Simulation summary

With r2SCAN meta-GGA, we obtain for the yttrium vanadium boride YVB4 [Pbam] an ε2 at 3 eV excluding the intraband (Drude) term of 12 and an ε2 at 5 eV excluding the intraband (Drude) term of 10.
Calculations on ScNi2Ga [P63/mmc] with r2SCAN meta-GGA yield a spectral extent of optical hyperbolicity of 0.00 eV and an average interband ε₂ between 800 and 2500 nm of 27.
Calculations on Al2PSb [Pmc21] (under uniaxial strain of +1.2% in the [001] direction) with r2SCAN+D3(BJ)-ATM yield a calculated smallest valence-to-conduction band gap at the same k-point of 1.207 eV.
Calculations on Rb4BeAs2 [R-3m] with r2SCAN+rVV10 shifted to the HSE06 gap yield a zero-frequency electronic refractive index of 2.18, a high-frequency dielectric constant of 4.74, a refractive index at a wavelength of 589 nm of 2.52, a static electronic birefringence of 0.269, a birefringence (λ = 589 nm) of 0.459 and a photon energy hν at the 1 per micron onset of direct absorption of 2.33 eV.
With DFT-LDA, we obtain for Cd4ZnS3Se2 [Imm2] a hole effective mass (harmonic mean over directions) of 0.549 m0.
Calculations on the (0001) surface of RbHfSe2 [P-3m1] with r2SCAN+rVV10 yield a surface energy σ of 0.44 J/m².
Calculations on p-type conduction in Sr3Ca3As4P2 [P-62m] with r2SCAN with spin–orbit coupling (remark: The undoped crystal's own electrons and holes change the coefficient by 10 μV/K or more up to 10¹⁹ per cm³ at 600 K and up to 10²⁰ at 900 K, and the second set's often at heavier doping and lower temperature too. Those values, of which some even have their sign reversed, hang on the gap, and on giving electrons and holes the same relaxation time. r2SCAN usually makes a gap too narrow. HSE06 gives these bands a gap of 0.65 eV) yield a Seebeck coefficient S at T = 300 K and doping concentration 1e+18 cm⁻³ of 420 μV/K, a Seebeck coefficient S at T = 300 K and doping concentration 1e+19 cm⁻³ of 230 μV/K, a Seebeck coefficient S at T = 300 K and doping concentration 1e+20 cm⁻³ of 92 μV/K and a Seebeck coefficient S at T = 300 K and doping concentration 1e+21 cm⁻³ of 31 μV/K.
With r2SCAN meta-GGA, we obtain for HfNi4B4 [P42/nmc] an atomic volume of 9.3 Å3/atom.
With Boltzmann equation in the hybrid HSE06, we obtain for BeCr2S4 [Fd-3m] (temperature: 300) an average phonon linewidth as a percentage of frequency at 300 K from a BTE calculation at the HSE06 level of 0.29 % and a proportion of lattice thermal conductivity due to interband phonon tunnelling at 300 K (Boltzmann transport, HSE06) of 0.70 %.
With r2SCAN with HSE06 band edges, we obtain for a Nb self-interstitial (Nb_i) in Nb2O2(SO4)3 [Pna21] (remark: further charges may be stable) a number of unpaired electrons per defect of charge +5 of 0.00, a number of unpaired electrons per defect of charge +3 of 0.00 and a number of unpaired electrons per defect of charge +2 of 1.
With r2SCAN meta-GGA, we obtain for the Sr-Pd-Au compound SrPd5Au7 [Imm2] a mean Bader atomic volume of strontium of 17.4 Å3, a mean Bader atomic volume of palladium of 16.0 Å3 and a mean Bader atomic volume of gold of 19.7 Å3.
With RPBE, we obtain for the Ce-Al compound CeAl2 [Fd-3m] a formation energy from the elements of -0.47 eV atom⁻¹. Experimentally, it has a formation enthalpy of -150 kJ/mol (powder, 300 K, direct isoperibol calorimetry).
With r2SCAN meta-GGA, we obtain for LiAcNH [P4/nmm] an avg. Bader charge (Li) of 0.87 e, an avg. Bader charge (Ac) of 1.91 e, an avg. Bader charge (N) of -1.95 e and an avg. Bader charge (H) of -0.82 e.
With r2SCAN+D3(BJ), we obtain for black P [Cmce] (sheared by +1.5% between the [100] and [001] axes) a softest optical mode frequency at q = 0 (negative if unstable) of 134.5 cm⁻¹.
With r2SCAN with HSE06 band edges, we obtain for a Ba vacancy defect (Vac_Ba) in barium zinc molybdenum oxide Ba2ZnMoO6 [Fm-3m] (remark: further charges may be stable) a number of unpaired electrons per defect of charge +3 of 1, a number of unpaired electrons per defect of charge +2 of 0.00 and a number of unpaired electrons per defect of charge -2 of 0.00.
With HSE06+D3(BJ), we obtain for PtSSe [R-3m] (sheared by +5.4% between the [1-100] and [0001] axes) a calculated band gap Eg of 0.20 eV.
With r2SCAN+rVV10, we obtain for the La-Bi compound LaBi5 [Cmmm] a calculated band gap Eg of 0.00 eV.
With r2SCAN meta-GGA, we obtain for the gallium vanadium oxide GaVO4 [C2/m] an elastic stiffness C11 of 277 GPa, an elastic stiffness C12 of 173 GPa, an elastic stiffness C13 of 102 GPa, an elastic stiffness C22 of 321 GPa, an elastic stiffness C23 of 104 GPa and an elastic stiffness C33 of 180 GPa.
Calculations on Ti6In2CN [Fm-3m] with PET-OMAD-S (machine-learned potential) yield a polycrystalline shear wave velocity of 3.249 km s⁻¹ and a Debye temperature ΘD from the average sound velocity of 443.1 K.
With HSE06 hybrid DFT, we obtain for Zr2PtGe2 [P4/mbm] a calculated band gap Eg of 0.00 eV.
With r2SCAN meta-GGA, we obtain for the Ca-Ir-Zn compound CaIrZn4 [Pmma] (remark: metallic, and in good metals electrons carry most of the heat) a B/G of 2.24, a longitudinal sound velocity vL of 3.81 km s⁻¹, a sound velocity vT (shear mode) of 2.01 km s⁻¹, a mean sound velocity vm of 2.25 km s⁻¹, a characteristic Debye temperature Θ of 255 K and a glass limit of κ_lat of 0.63 W m⁻¹ K⁻¹.
With r2SCAN meta-GGA, we obtain for defect chalcopyrite ZnGa2S4 [I-4] a high-frequency dielectric constant of 5.50, a min. optical phonon freq. (Γ point) of 110 cm⁻¹ and a maximum zone-center phonon frequency with LO-TO splitting of 397 cm⁻¹.
With vdW-DF-cx, we obtain for the Ti-Sn compound TiSn [P63/mmc] a softest optical mode frequency at q = 0 (negative if unstable) of 14.80 cm⁻¹.
Calculations on ScFeCo4Al2 [I41/amd] with DFT (PBEsol) yield a shear modulus G of 87 GPa and an elastic modulus (E) of 225 GPa.